DFT results

Ca3In3S3ICl2 (Cm); HSE06; calculated band gap 2.8 eV
C10H11N3O4 (P-1); HSE06; calculated band gap 3.9 eV
Cu4SnSiS6 (Cm); r2SCAN (remark: doubtful: the gap is so narrow that the bands may be crossed or inverted); calculated band gap 0.1 eV; vs observed: Cu2Sn0.5Si0.5S3 (alloy, Cc): band gap 1.4 eV
VPt6Al (P4/mmm); r2SCAN; calculated band gap 0.0 eV
Gd2W2O9 (Cmcm); HSE06; calculated band gap 3.6 eV
ScAlB4 (P6/mmm), 2 + 2 superlattice; HSE06; calculated band gap 0.0 eV
TaIr2In (P4/mmm); HSE06; calculated band gap 0.0 eV
RhAg2Cu2Al5 (Cm); PBEsol; calculated band gap 0.0 eV
Cs2MnPdBr6 (Fm-3m); HSE06; calculated band gap 1.0 eV
scheelite-type LuVO4 (I41/a); GW (G0W0@r²SCAN); calculated band gap 4.5 eV; vs observed: LuVO4 (I41/amd): band gap 3.8 eV (single crystal)
RuOF (P21/c); HSE06; calculated band gap 0.0 eV
CrV3C2N2 (P-6m2); r2SCAN; calculated band gap 0.0 eV
TiAl2 (Cmmm), +2.25% shear strain between [100] and [001]; mBEEF; calculated band gap 0.0 eV
Pb4Ga4GeS12 (P-421c), structure from r2SCAN relaxation; G0W0@r²SCAN; calculated band gap 3.5 eV; vs observed: band gap 2.35 eV (tetragonal, approximate)
Zr4PtGa (I422); LDA; calculated band gap 0.0 eV
FrGaHP3O10 (C2); HSE06; calculated band gap 6.8 eV
C8H14CdO12 (P-1); HSE06; calculated band gap 4.5 eV
(11-20)-oriented SrPdSb surface (P-6m2), d_slab = 6.8 Å; HISS+SOC; calculated band gap 0.0 eV
YCoAl4 (Cmcm); r2SCAN; calculated band gap 0.0 eV
(0001)-oriented hcp Ba surface (P63/mmc), d_slab = 3.6 Å; HSE06; calculated band gap 0.0 eV; vs observed: bulk Ba (bcc, Im-3m): band gap 0 eV (a metal, no gap)
Pt3Cu2 (P-3m1); r2SCAN; calculated band gap 0.0 eV
C12H10MgO5S (C2/c); HSE06; calculated band gap 4.2 eV
Cs3Mg2PaS6 (C2/m); HSE06; calculated band gap 3.4 eV
CaMnO(AsO4) (C2/c); HSE06; calculated band gap 3.2 eV